DFT results

In the lab, Sn2RbBr5 (I4/mcm) shows a = 8.433, c = 14.735 Å (tetragonal, (NH4)Pb2Br5 type, 295 K, neutron powder diffraction). At the optB88-vdW level, Sn$_2$RbBr$_5$ [I4/mcm] shows a unit cell dimension a of 8.410 Å and a unit cell dimension c of 14.531 Å.
At the r2SCAN level, BaSrScNbO6 [Cm] (-0.5% biaxial strain in the (001) plane) shows a unit cell dimension a of 9.931 Å, a cell parameter along the b axis of 5.742 Å, a unit cell dimension c of 5.785 Å, a volumetric mass density of 5.648 g cm⁻³, an average nearest-neighbour interatomic distance of 2.137 Å and a shortest Sr–X distance (X in the first shell) of 2.632 Å.
According to HSE06+D3, C$_3$H$_5$N$_9$ [P$\bar{1}$] (+1.5% biaxial strain parallel to (001)) has a unit cell dimension a of 4.961 Å, a cell parameter along the b axis of 5.968 Å, a unit cell dimension c of 11.94 Å, a volumetric mass density of 1.633 g cm⁻³, an average nearest-neighbour interatomic distance of 1.185 Å and a shortest N–X distance (X in the first shell) of 1.016 Å.
According to r2SCAN, AcHgO6I [P312] (+3% biaxial strain in the (0001) plane) has a unit cell dimension a of 5.813 Å, a unit cell dimension c of 4.940 Å, a volumetric mass density of 7.470 g cm⁻³, an average nearest-neighbour interatomic distance of 2.029 Å, a shortest Hg–X distance (X in the first shell) of 2.395 Å and a maximum first-shell Hg–neighbour separation r$_{max}$ of 2.395 Å.
According to r2SCAN+D3(BJ), V substituting for Mo in 3R-MoS2 [R3m] (1 in 12) has a unit cell dimension a of 3.178 Å, a unit cell dimension c of 18.13 Å, an average of the 6 shortest interatomic distances from the doping site of 2.346 Å and a per-atom volume change ΔV/V$_0$ of -1.268 %.
Experimentally, Zn3P2 (P42/nmc) has a = 8.113, c = 11.473 Å (tetragonal). At the r2SCAN level, α-zinc phosphide [P4$_2$/nmc] shows a unit cell dimension a of 8.037 Å and a unit cell dimension c of 11.321 Å.
According to r2SCAN, a vanadium substitutional on Cr in CrTi [P6$_3$/mmc] (substituted fraction x = 1/18) has a unit cell dimension a of 4.866 Å, a unit cell dimension c of 8.280 Å, an average of the 6 shortest interatomic distances from the doping site of 2.504 Å and a per-atom volume change ΔV/V$_0$ of 0.436 %.
According to r2SCAN, Zn$_3$Cu$_4$Mg [P4/mmm] has a unit cell dimension a of 4.114 Å and a unit cell dimension c of 6.151 Å.
At the rVV10 level, C10H7Sb3 [P-1] (at 3 GPa) shows a unit cell dimension a of 7.251 Å, a cell parameter along the b axis of 7.188 Å, a unit cell dimension c of 10.47 Å, a volumetric mass density of 3.248 g cm⁻³, an average nearest-neighbour interatomic distance of 1.355 Å and a shortest C–X distance (X in the first shell) of 1.086 Å.
At the r2SCAN level, Fe3Co [Immm] shows a unit cell dimension a of 2.832 Å, a cell parameter along the b axis of 4.010 Å, a unit cell dimension c of 8.086 Å, a volumetric mass density of 8.190 g cm⁻³, an average nearest-neighbour interatomic distance of 2.444 Å and a shortest Fe–X distance (X in the first shell) of 2.440 Å.
Experiment gives Zr (P63/mmc) a = 3.23, c = 5.15 Å (α, hcp, phase stable below 840 C). According to revTPSS, α-zirconium [P6$_3$/mmc] has a unit cell dimension a of 3.207 Å and a unit cell dimension c of 5.136 Å.
According to r2SCAN, MgCuO2 [Cmme] (-3% uniaxial strain along [010]) has a unit cell dimension a of 6.106 Å, a cell parameter along the b axis of 7.977 Å, a unit cell dimension c of 3.061 Å, a volumetric mass density of 5.339 g cm⁻³, an average nearest-neighbour interatomic distance of 1.977 Å and a shortest Cu–X distance (X in the first shell) of 1.947 Å.
According to r2SCAN+rVV10, Sn$_2$NbS$_3$Se$_3$ [R3] (external pressure of 6 GPa) has a unit cell dimension a of 6.380 Å, a unit cell dimension c of 16.47 Å, a volumetric mass density of 5.690 g cm⁻³, an average nearest-neighbour interatomic distance of 2.510 Å, a shortest Nb–X distance (X in the first shell) of 2.361 Å and a maximum first-shell Nb–neighbour separation r$_{max}$ of 2.361 Å.
As measured, Pd2Ge (P-62m) has a = 6.67 Å (C22). At the r2SCAN level, hexagonal Pd2Ge [P-62m] shows a unit cell dimension a of 6.686 Å and a unit cell dimension c of 3.526 Å.
In experiments on Ga2O3 (C2/m), a = 4.982, c = 13.433 Å (298 K, on the paper's own axes). In experiments on unstrained Ga2O3 (beta, C2/m), the density is 5.88 g/cm³. According to r2SCAN, β-gallium oxide [C2/m] (ε_[010] = +2%, uniaxial) has a unit cell dimension a of 12.13 Å, a cell parameter along the b axis of 3.100 Å, a unit cell dimension c of 5.811 Å, a volumetric mass density of 5.874 g cm⁻³, an average nearest-neighbour interatomic distance of 1.862 Å and a shortest O–X distance (X in the first shell) of 1.834 Å.
According to r2SCAN, MoSi$_7$C$_8$ [P3m1] has a unit cell dimension a of 3.087 Å, a unit cell dimension c of 20.64 Å, a volumetric mass density of 3.788 g cm⁻³ and an average nearest-neighbour interatomic distance of 1.894 Å.